Calculated properties

* Na3AlH2P2O9 in C2/m, no. 12: HSE06 hybrid DFT calculated direct gap Eg^dir 6.48 eV, calculated electronic band gap Eg with SOC included 6.48 eV
* ZnIBr2 in P1: HSE06 hybrid DFT calculated direct gap Eg^dir 2.90 eV, calculated electronic band gap Eg with SOC included 2.66 eV, calculated smallest direct gap including spin–orbit coupling (SOC) 2.68 eV
* AlGaN2 in P3m1, no. 156: HSE06 hybrid DFT calculated direct gap Eg^dir 4.21 eV, calculated electronic band gap Eg with SOC included 4.20 eV
* Bi5SrO9 in P1, no. 1: HSE06 hybrid DFT calculated direct gap Eg^dir 1.61 eV
* CrZnAs2O7 in P21/c, no. 14: HSE06 hybrid DFT calculated direct gap Eg^dir 2.22 eV
* TaAu3Se4 in P-43m, no. 215: HSE06 hybrid DFT calculated direct gap Eg^dir 1.77 eV, calculated electronic band gap Eg with SOC included 1.29 eV, calculated smallest direct gap including spin–orbit coupling (SOC) 1.53 eV
* Na2GeSe3 in P21/c, no. 14: HSE06 hybrid DFT calculated direct gap Eg^dir 2.68 eV, calculated electronic band gap Eg with SOC included 2.62 eV [measured: band gap = 2.6 eV (absorption edge in optical transmission)]
* Sc(BrO3)(SeO4) in P3: r2SCAN meta-GGA calculated direct gap Eg^dir 4.74 eV
* PuAuTlSe3 in Cmcm, no. 63: r2SCAN+rVV10 calculated direct gap Eg^dir 0.42 eV
* TiNiTeO6 in P-31c, no. 163: r2SCAN+U calculated direct gap Eg^dir 3.08 eV, calculated electronic band gap Eg with SOC included 2.81 eV
* CsCeS2Cl in P21/m: HSE06 hybrid DFT calculated direct gap Eg^dir 2.48 eV, calculated electronic band gap Eg with SOC included 2.23 eV
* MoTiHgO6 in P3, no. 143: HSE06 hybrid DFT calculated direct gap Eg^dir 3.30 eV, calculated electronic band gap Eg with SOC included 2.98 eV, calculated smallest direct gap including spin–orbit coupling (SOC) 3.25 eV
* NaFeO2 in Pna21: r2SCAN meta-GGA calculated direct gap Eg^dir 2.67 eV
* α-PtO2 in P63mc, no. 186: HSE06+D3 calculated direct gap Eg^dir 3.78 eV, calculated electronic band gap Eg with SOC included 3.22 eV, density ρ 10.98 g/cm³, energy above the convex hull of competing phases 86 meV per atom [measured: PtO2 (P-3m1): band gap = 1.3 eV (film, optical); PtO2 (phase not stated): density = 10200 kg/m³ (298 K)]
* MgLi4O3 in P2/c, no. 13: HSE06 hybrid DFT calculated direct gap Eg^dir 6.06 eV, density ρ 2.25 g/cm³, energy above the convex hull of competing phases 43 meV per atom
* MnAs2Te4 in C2/m, no. 12: HSE06 hybrid DFT calculated direct gap Eg^dir 1.05 eV, calculated electronic band gap Eg with SOC included 0.83 eV